Formula; Symmetry; System; Functional; Remark; Result; measured
BaTiF6; No. 166; Ta at the Ti position; HSE06 hybrid DFT; further charges may be stable; "transition level above valence band (+1/0) 6.05 eV; transition level below conduction band (+1/0) 0.66 eV"; -
MgFeRhPt; No. 216; -; PBEsol+DMFT; -; "largest lasting moment of a d shell in the paramagnet 2.955 μB; largest instantaneous moment of a d shell 3.074 μB"; -
TiRu6Ga5; No. 65; -; r2SCAN meta-GGA; -; "wavelength (dip in reflectance) 670 nm; reflectance (dip in reflectance) 35 %"; -
amorphous Zr80N20; -; -; r2SCAN meta-GGA; "a learned potential made the glass; this method failed its lab check"; total thermal conductivity (600 K) 8.34 W/(m K); -
S2I2O11; No. 33; -; r2SCAN + spin-orbit coupling; -; "valence spin splitting 6 meV; conduction spin splitting 0.00 meV; conduction spin splitting coefficient α 0.08 eV Å"; -
BiS2; C2/m; -; G0W0@r2SCAN; -; theoretical band gap by G0W0 1.71 eV; band gap = 1.1 eV (monoclinic high-pressure phase, powder, UV-Vis-NIR spectroscopy)
AsTeS2; No. 1; -; r2SCAN + spin-orbit coupling; The undoped crystal's own electrons and holes change the coefficient by 10 μV/K or more up to 10¹⁸ per cm³ at 900 K, and the second set's often at heavier doping and lower temperature too. Those values hang on the gap, and on giving electrons and holes the same relaxation time. r2SCAN usually makes a gap too narrow. HSE06 gives these bands a gap of 1.45 eV; "undoped Seebeck coefficient (best conducting, 600 K) -326 μV/K; undoped Seebeck coefficient (best conducting, 900 K) -274 μV/K; undoped Seebeck coefficient (second, 600 K) -249 μV/K; undoped Seebeck coefficient (second, 900 K) -217 μV/K"; -
MgFeAlCr3O8; No. 1; -; r2SCAN meta-GGA; -; mean spins with what they induce (Fe) 3.92 μB; -
Ba3Si6O9N4; No. 143; -; r2SCAN meta-GGA; -; "energy above hull 0.0 meV/atom; cohesive energy 6.22 eV/atom; density 4.18 g/cm³"; -
Y2IrSi2; P4/mbm; -; r2SCAN meta-GGA; -; "field gradient Vzz (Y) -1.40 ×10²¹ V/m²; field gradient Vzz (Si) 2.11 ×10²¹ V/m²; field gradient's asymmetry (Si) 0.99"; -
ScFe8Al3; No. 156; -; r2SCAN meta-GGA; -; theoretical band gap 0.00 eV; -
Mg2TiSiN4; No. 31; T/K = 600; r2SCAN meta-GGA; -; "lattice thermal conductivity (a) 23 W/(m K); lattice thermal conductivity (b) 18 W/(m K); lattice thermal conductivity (c) 24 W/(m K)"; -